DFT results

Calculations on SrNbWO6 (Pnma) with r²SCAN yield a mean atomic volume of 13 Å^3/atom. Calculations on NiSrBa2O4 (C2/c, monoclinic) with r²SCAN+rVV10 yield a mean atomic volume of 17 Å^3/atom. With r²SCAN, we obtain for ZnCu2Pd5Y2 (P4/mbm, tetragonal) a mean atomic volume of 17 Å^3/atom. Calculations on AuPtBa2 (Amm2, orthorhombic) (at 1.5 GPa) with SevenNet-l3i5 (machine-learned potential) yield a mean atomic volume of 31 Å^3/atom. Calculations on Th2Y3 (R-3m, rhombohedral) with optB86b-vdW yield a mean atomic volume of 31 Å^3/atom. Calculations on V2Na2MgBaO8 (P-3, trigonal) with PET-OMAD-S (machine-learned potential) yield a mean atomic volume of 13 Å^3/atom. Calculations on Al2AgZr2 (P4/mbm, tetragonal) with r²SCAN yield a mean atomic volume of 19 Å^3/atom. Calculations on ZrNbCN (P4/mmm) with r²SCAN yield a mean atomic volume of 12 Å^3/atom. Experimentally, C5H4N2O2 (P21/m) has a volume of 10.17 Å³/atom (293 K, diffraction). With vdW-DF3-opt1, we obtain for C5H4N2O2 (P21/m) a mean atomic volume of 9 Å^3/atom. Calculations on XeF2 (I4/mmm, tetragonal) (at 6 GPa) with PET-OMAD-S+D3(BJ) (machine-learned potential) yield a mean atomic volume of 17 Å^3/atom. In the lab, NiAs2 (Pnnm) shows a volume of 16.29 Å³/atom (diffraction). With r²SCAN, we obtain for rammelsbergite (NiAs2) (Pnnm) a mean atomic volume of 16 Å^3/atom. Calculations on Al2Hf3B4 (R32, rhombohedral) (-1.6% uniaxial strain along [1-100]) with LDA yield a mean atomic volume of 12 Å^3/atom. With PET-OMat-S (machine-learned potential), we obtain for Sn2GeSi (Pmm2, orthorhombic) a mean atomic volume of 29 Å^3/atom. Calculations on SmKP2S6 (P21, monoclinic) with r²SCAN yield a mean atomic volume of 24 Å^3/atom. Calculations on Al4Zn2Ba3 (P-6m2, hexagonal) with r²SCAN yield a mean atomic volume of 31 Å^3/atom. Calculations on VAc3N5 (I4/mcm, tetragonal) with r²SCAN yield a mean atomic volume of 16 Å^3/atom.